First-principles data

TiSi2-type TiGe2 by PBEsol => average volume per atom 16 A^3/atom [experiment: volume = 15.97 Å³/atom (diffraction)]
YGeF7 in P21/c, No. 14, calculated at 300 K by r²SCAN => median free path of the heat carriers 31 nm, median group speed of heat-conducting phonon modes 3.0 km s⁻¹, median phonon scattering time for heat-carrying modes 8.7 ps
TaNb2 in I4/mmm, No. 139, (101) surface plane by r²SCAN => surface energy σ 2.5 J m⁻²
Rb4PrAc3O8 in R-3m, No. 166 by r2SCAN shifted to the HSE06 gap => index of refraction at 589 nm for light polarized perpendicular to the c-axis 1.91, real part of the refractive index for E ∥ c at 589 nm 1.83